Simulation summary

Sc4AgZn2In (R-3m, #166) by PET-OMat-S (machine-learned potential) → bulk modulus 72 GPa
spinel nickel germanate by SevenNet-l3i5 (machine-learned potential) → lowest optical phonon at the zone centre (negative if imaginary) 132.2 cm⁻¹
V4OF11 (P1, #1) by r²SCAN+U → mean Bader charge (V) 2.20 e, mean Bader charge (O) -0.91 e, mean Bader charge (F) -0.72 e
SrCo(SeO4)2 (R-3, #148) by r²SCAN+U (remark: without LO-TO splitting) → top optical phonon 893 cm-1
CuAu(101) on Si-ended La2SiO5(010) (X1 oxyorthosilicate structure) by r²SCAN+rVV10 → spacing 2.06 Å
Pnma PtGe(101) on R-3c AlF3(01-12) by r²SCAN+rVV10 → shortest distance across 2.22 Å, interface dipole -0.06 eV
Re3Te4Br (P-1, #2) by r²SCAN+rVV10 → mean Bader basin volume (Re) 15.7 Å³, mean Bader basin volume (Te) 32.6 Å³, mean Bader basin volume (Br) 34.3 Å³
Hf3In4 (P4/mbm, #127) by r2SCAN meta-GGA → bulk modulus 87 GPa
PdTe2 (Pnnm) by r²SCAN+rVV10 → interband ε2 (0.5 eV) 73, interband ε2 (0.75 eV) 56, interband ε2 (1 eV) 36, interband ε2 (1.25 eV) 26, interband ε2 (1.5 eV) 19, interband ε2 (2 eV) 14
CaLa3Rh4O12 (Pm, #6) by HSE06 hybrid DFT → computed band gap 0.00 eV
ScRu2GaC (Cmcm) by r2SCAN meta-GGA → interband ε2 (0.5 eV) 40, interband ε2 (0.75 eV) 38, interband ε2 (1 eV) 33, interband ε2 (1.25 eV) 27, interband ε2 (1.5 eV) 30, interband ε2 (2 eV) 23
Y3Co2Zn4 (C2/m, #12) by r2SCAN meta-GGA → net moment 0.00 μB/atom
ordered SnTe0.25S1.75 (P3m1, #156), +3% biaxial strain in the (0001) plane by r²SCAN+D3(BJ) → computed band gap 1.10 eV
Ti4C2O (C2/m, #12) by r2SCAN meta-GGA → elastic constant (C46) -31.3 GPa
zircon (ZrSiO4), Al_Si-La_Zr by HSE06 hybrid DFT → binding energy (positive if they attract) (Al_Si(0) + La_Zr(-1) → Al_Si–La_Zr(-1)) 0.05 eV, binding energy (positive if they attract) (Al_Si(-1) + La_Zr(-1) → Al_Si–La_Zr(-2)) -0.43 eV
CaGaF6 (Fm-3m) by r2SCAN meta-GGA → electrons per atom (filled shells, Ga 4s) 0.4, band centre from the Fermi level (filled shells, Ga 4s) -4.67 eV, electrons per atom (filled shells, Ga 4p) 0.5, band centre from the Fermi level (filled shells, Ga 4p) -2.68 eV, electrons per atom (filled shells, F 2p) 5.6, band centre from the Fermi level (filled shells, F 2p) -1.26 eV
ordered Cd0.25Zn0.75S (Amm2, #38), on the lattice of MgZn3S4 by r²SCAN+D3(BJ) → computed smallest direct gap 2.301 eV; vs expt.: Cd0.25Zn0.75S (alloy, P63mc): band gap 3.2 eV (film, optical absorption)
Ga4SnO7 (Pmn21, #31), point defect In_Sn by DD-RSH-CAM → transition level above valence band (+1/0) 1.68 eV, transition level below conduction band (+1/0) 3.49 eV, transition level above valence band (0/-1) 3.07 eV, transition level below conduction band (0/-1) 2.10 eV
NaBOB (NaBC4O8) (Cmcm, #63), at 300 K by r2SCAN meta-GGA → lattice thermal conductivity 1.5 W/(m K), lattice thermal diffusivity 0.77 mm²/s, isochoric heat capacity 1.97 MJ/(m³ K)
Hf3SiO8 (I-42m, #121), point defect Va_O, site 8i at 0.2 0.2 0.42 by r²SCAN with HSE06 band edges → zero phonon line (hole capture at charge -1) 5.53 eV, relaxation energy (hole capture at charge -1) 0.82 eV, mean phonon energy (hole capture at charge -1) 65 meV, lower bound on the Huang Rhys factor (hole capture at charge -1) 12.7, classical barrier to nonradiative capture (hole capture at charge -1) 6.75 eV, emission peak if radiative (hole capture at charge -1) 4.71 eV
La2Bi4O9 (P-3c1) by r2SCAN meta-GGA → mean electron mass 0.96 m_e
Cd3BeS4 (I-42m) by r2SCAN meta-GGA → lattice thermal conductivity in its best direction at 300 K by the Boltzmann equation in r2SCAN 6.72 W/(m K), rise in the lattice thermal conductivity in r2SCAN at 300 K with one isotope of each element 3.08 %
C16H12N2O8PtS4 (P-1, #2), at 6 GPa by r²SCAN+rVV10 → volume 9.2 Å³/atom; vs expt.: C16H12N2O8PtS4 (P-1) at ambient pressure: volume 11.49 Å³/atom (173 K, diffraction)
Ta4NbRh (Cmmm) by r2SCAN meta-GGA → shear modulus 90.2 GPa, Young's modulus 238 GPa, Poisson ratio 0.32, density 14.9 g/cm³, hydrostatic bulk modulus 220 GPa, universal anisotropy index 0.05
BiCuSnS4 (Imma, #74) by r2SCAN meta-GGA → interband ε2 (3 eV) 9.6, interband ε2 (5 eV) 11
double perovskite Ca3ReO6 by r2SCAN meta-GGA → net moment 0.00 μB/atom
C19H15N3OS (P21) by r²SCAN+rVV10 shifted to the HSE06 gap → onset of direct absorption at 1 per μm 3.42 eV, computed onset above band gap 0.04 eV, onset of direct absorption at 10 per μm 3.46 eV, direct absorption at 589 nm 0.00 per μm, efficiency of an ideal solar cell 0.5 μm thick by direct absorption 1.6 %
CsCl-type SmCd (Pm-3m, #221) by r2SCAN meta-GGA → mean Bader charge (Sm) 1.22 e, mean Bader charge (Cd) -1.22 e
BaIrZnIn (R3m, #160) by BLYP → density of states within about 0.2 eV of the Fermi level 0.617 states/eV per atom, mean Fermi velocity 3.439 10⁵ m/s
Ba2CaC6O6N6 (R-3, #148), neutral point defect Va_O, O-rich by r2SCAN meta-GGA → defect formation energy 4.98 eV
BaIn2O4 (P21/c, #14), CB electrons by r²SCAN with spin–orbit coupling → Seebeck coefficient at 900 K (doping 1e+18 per cm³) -478 μV/K, Seebeck coefficient at 900 K (doping 1e+19 per cm³) -284 μV/K, Seebeck coefficient at 900 K (doping 1e+20 per cm³) -114 μV/K
Pd2GeSb (Pmc21, #26) by r2SCAN meta-GGA → width of hyperbolic range 0.00 eV, mean interband ε2 from 800 to 2500 nm 34